Simulation summary

Cu2NiZn (P4/mmm, #123) / PET-OMAD-S (machine-learned potential) / lowest optical phonon at the zone centre (negative if imaginary) 167.2 cm⁻¹ / mean linear thermal expansion coefficient at 300 K 14.43 10⁻⁶/K / mean Grüneisen parameter at 300 K 2.011 / heat capacity at constant pressure at 300 K 96.08 J/(mol K) / entropy at 298.15 K 123.36 J/(mol K)
wurtzite BeO, P = 12 GPa / DFT (PBEsol) / lowest optical phonon at the zone centre (negative if imaginary) 324.4 cm⁻¹ / mean linear thermal expansion coefficient at 300 K 3.171 10⁻⁶/K / thermal expansion coefficient across the c axis at 300 K 3.365 10⁻⁶/K / thermal expansion coefficient along the c axis at 300 K 2.784 10⁻⁶/K / mean Grüneisen parameter at 300 K 0.808 / heat capacity at constant pressure at 300 K 24.24 J/(mol K); vs observed: BeO (P63mc) at ambient pressure: linear thermal expansion coefficient = 7.6 10⁻⁶/K (ceramic, 298 to 423 K), linear thermal expansion coefficient = 7.8 10⁻⁶/K (in the basal plane, 301 to 747 K), linear thermal expansion coefficient = 8.9 10⁻⁶/K (along c, 301 to 1405 K), heat capacity = 25.52 J/(mol K) (298 K); BeO (bromellite, P63mc) at ambient pressure: Grüneisen parameter = 1.27 (298 K)
defect chalcopyrite HgIn2Te4 / DFT (PBEsol) / lowest optical phonon at the zone centre (negative if imaginary) 38.62 cm⁻¹ / mean linear thermal expansion coefficient at 300 K 9.660 10⁻⁶/K / mean Grüneisen parameter at 300 K 0.649 / heat capacity at constant pressure at 300 K 171.57 J/(mol K) / entropy at 298.15 K 341.39 J/(mol K)
AlCu (R-3m, #166) / PET-OMAD-S (machine-learned potential) / lowest optical phonon at the zone centre (negative if imaginary) 76.69 cm⁻¹ / mean linear thermal expansion coefficient at 300 K 16.32 10⁻⁶/K / mean Grüneisen parameter at 300 K 1.855 / heat capacity at constant pressure at 300 K 47.22 J/(mol K) / entropy at 298.15 K 60.60 J/(mol K); vs observed: AlCu (body-centred orthorhombic): linear thermal expansion coefficient = 11.9 10⁻⁶/K; AlCu (C2/m): heat capacity = 48.2 J/(mol K) (298 K)
Pb2Si (Fm-3m, #225) / DFT (PBEsol) / lowest optical phonon at the zone centre (negative if imaginary) 76.11 cm⁻¹ / mean linear thermal expansion coefficient at 300 K 13.86 10⁻⁶/K / mean Grüneisen parameter at 300 K 1.358 / heat capacity at constant pressure at 300 K 75.42 J/(mol K) / entropy at 298.15 K 156.18 J/(mol K)
CdSe3Zn2 (I-4m2, #119) / DFT (PBEsol) / lowest optical phonon at the zone centre (negative if imaginary) 47.56 cm⁻¹ / mean linear thermal expansion coefficient at 300 K 6.379 10⁻⁶/K / mean Grüneisen parameter at 300 K 0.706 / heat capacity at constant pressure at 300 K 143.40 J/(mol K) / entropy at 298.15 K 231.54 J/(mol K)
BiTe2Tl (R-3m, #166) / PET-OMAD-S (machine-learned potential) / lowest optical phonon at the zone centre (negative if imaginary) 48.61 cm⁻¹ / mean linear thermal expansion coefficient at 300 K 19.20 10⁻⁶/K / mean Grüneisen parameter at 300 K 1.460 / heat capacity at constant pressure at 300 K 101.20 J/(mol K) / entropy at 298.15 K 220.12 J/(mol K)
AuNa2Sn (F-43m, #216) / DFT (PBEsol) / lowest optical phonon at the zone centre (negative if imaginary) 68.37 cm⁻¹ / mean linear thermal expansion coefficient at 300 K 35.15 10⁻⁶/K / mean Grüneisen parameter at 300 K 2.379 / heat capacity at constant pressure at 300 K 104.64 J/(mol K) / entropy at 298.15 K 177.48 J/(mol K)
CaCu2Si2 (I4/mmm, #139) / DFT (PBEsol) / lowest optical phonon at the zone centre (negative if imaginary) 107.2 cm⁻¹ / mean linear thermal expansion coefficient at 300 K 12.82 10⁻⁶/K / mean Grüneisen parameter at 300 K 1.630 / heat capacity at constant pressure at 300 K 116.00 J/(mol K) / entropy at 298.15 K 141.95 J/(mol K)
hexagonal B2Ta, P = 9 GPa / PET-OMAD-S (machine-learned potential) / lowest optical phonon at the zone centre (negative if imaginary) 414.2 cm⁻¹ / mean linear thermal expansion coefficient at 300 K 7.332 10⁻⁶/K / thermal expansion coefficient across the c axis at 300 K 1.293 10⁻⁶/K / thermal expansion coefficient along the c axis at 300 K 19.41 10⁻⁶/K / mean Grüneisen parameter at 300 K 1.990 / heat capacity at constant pressure at 300 K 49.29 J/(mol K); vs observed: B2Ta (P6/mmm) at ambient pressure: linear thermal expansion coefficient = 8.2 10⁻⁶/K (300 to 1300 K), linear thermal expansion coefficient = 5.85 10⁻⁶/K (polycrystal, in the basal plane, 298 to 1023 K, high-temperature X-ray diffraction), linear thermal expansion coefficient = 7.14 10⁻⁶/K (along c, 300 to 1000 K, X-ray diffraction), heat capacity = 48.12 J/(mol K) (298.15 K)
LiGaGe (F-43m) / DFT (PBEsol) / lowest optical phonon at the zone centre (negative if imaginary) 216.5 cm⁻¹ / mean linear thermal expansion coefficient at 300 K 17.07 10⁻⁶/K / mean Grüneisen parameter at 300 K 1.307 / heat capacity at constant pressure at 300 K 69.51 J/(mol K) / entropy at 298.15 K 88.17 J/(mol K)
Rh3Ni (P-6m2) / DFT (PBEsol) / lowest optical phonon at the zone centre (negative if imaginary) 101.2 cm⁻¹ / mean linear thermal expansion coefficient at 300 K 8.434 10⁻⁶/K / thermal expansion coefficient across the c axis at 300 K 7.581 10⁻⁶/K / thermal expansion coefficient along the c axis at 300 K 10.14 10⁻⁶/K / mean Grüneisen parameter at 300 K 2.183 / heat capacity at constant pressure at 300 K 100.28 J/(mol K)